First-principles data

r2SCAN predicts that hexagonal Al3CoLa3Si2 (#189) has a cell volume per atom of 21.8 A^3/atom. Experimentally, Co2O5Sr2 (Ima2) has a volume of 13.36 Å³/atom (diffraction). B3LYP predicts that brownmillerite-type Co2O5Sr2 (#46) has a cell volume per atom of 13.9 A^3/atom. PET-MAD-S 1.6 (machine-learned potential) predicts that tetragonal BaMoSe4 (#88) has a cell volume per atom of 32.2 A^3/atom. HSE06 predicts that ZrIr2Zn (P4/mmm) (-1.5% biaxial strain in the (110) plane) has a cell volume per atom of 15.2 A^3/atom. As measured, NbO3Sr (Pnma) at ambient pressure has a volume of 13.07 Å³/atom (diffraction). HSEsol predicts that hexagonal NbO3Sr (#186) (under 15 GPa pressure) has a cell volume per atom of 12.4 A^3/atom. CHGNet 0.3.0 (machine-learned potential) gives tetragonal LuO8ScV2 (#119) a cell volume per atom of 12.6 A^3/atom. r2SCAN predicts that orthorhombic Ga5IrSc6 (#65) has a cell volume per atom of 18.2 A^3/atom. r²SCAN+rVV10 predicts that orthorhombic Sc2Se4Sr (#62) has a cell volume per atom of 24.5 A^3/atom. r2SCAN predicts that Ca2InTaO6 (P21/c) has a cell volume per atom of 12.5 A^3/atom. PBEsol predicts that tetragonal AgAuBaGe2 (#119) has a cell volume per atom of 22.1 A^3/atom. r²SCAN+rVV10 predicts that Ge2TeS (Pmc21) has a cell volume per atom of 24.9 A^3/atom. PET-MAD-S 1.6 (machine-learned potential) predicts that monoclinic Ag3Au3F2H4 (#8) has a cell volume per atom of 13.5 A^3/atom. r²SCAN+rVV10 predicts that orthorhombic KPaPtTe3 (#63) has a cell volume per atom of 30.4 A^3/atom. r²SCAN+rVV10 predicts that trigonal Ba2Bi6Pd (#164) has a cell volume per atom of 31.8 A^3/atom. PBEsol gives YCo2Si2 (I4/mmm) (at 5 GPa) a cell volume per atom of 13.9 A^3/atom. r²SCAN+U gives cubic MoNb3O12Sr4 (#229) a cell volume per atom of 13.2 A^3/atom. PET-OMat-S (machine-learned potential) gives monoclinic FO4PW (#15) a cell volume per atom of 14.3 A^3/atom. r²SCAN+rVV10 predicts that trigonal PtSSe (#156) (-1.5% isotropic strain within the (0001) plane) has a cell volume per atom of 20.1 A^3/atom. r2SCAN predicts that BaSrCu10 (Pmmm) has a cell volume per atom of 16.1 A^3/atom. r2SCAN predicts that rhombohedral C3Hf4 (#166) has a cell volume per atom of 14.2 A^3/atom. When Bi2O11Ti4 (C2/c) is measured, the volume is 12.20 Å³/atom (diffraction). r²SCANh predicts that α-Bi2O11Ti4 has a cell volume per atom of 12.2 A^3/atom. r2SCAN predicts that monoclinic Au2Zn6Zr (#12) has a cell volume per atom of 15.8 A^3/atom. r²SCAN+rVV10 predicts that a statistically disordered mixed crystal of CdSe1−xTex (x = 0.75) (#186) has a cell volume per atom of 33.0 A^3/atom. LAK predicts that rhombohedral AuSbSn2 (#166) (+2% isotropic strain within the (0001) plane) has a cell volume per atom of 28.7 A^3/atom. LDA predicts that TiSnPtS6 (R3) (+1.2% biaxial strain in the (0001) plane) has a cell volume per atom of 19.7 A^3/atom. r²SCAN+D3(BJ) predicts that BiSb3S4Te2 (Cm) (+1% uniaxial strain along [010]) has a cell volume per atom of 27.6 A^3/atom. r2SCAN gives rhombohedral CuF2Na (#166) a cell volume per atom of 13.9 A^3/atom. r2SCAN gives monoclinic CCe6O5 (#12) a cell volume per atom of 16.2 A^3/atom. r²SCAN+D3(BJ) gives monoclinic HfSe5SnTeZr (#8) a cell volume per atom of 27.2 A^3/atom. Measurements on C6H20Cl2N2O10 (C2/c) at ambient pressure find a volume of 8.63 Å³/atom (150 K, diffraction). rVV10 predicts that monoclinic C6H20Cl2N2O10 (#15) (under 1.5 GPa pressure) has a cell volume per atom of 7.9 A^3/atom. r²SCAN+rVV10 gives a statistically disordered mixed crystal of GexZn1−xSe (x = 0.75) (#62) a cell volume per atom of 24.6 A^3/atom. rev-vdW-DF2 gives Po2As2Se (C2/m) a cell volume per atom of 28.0 A^3/atom.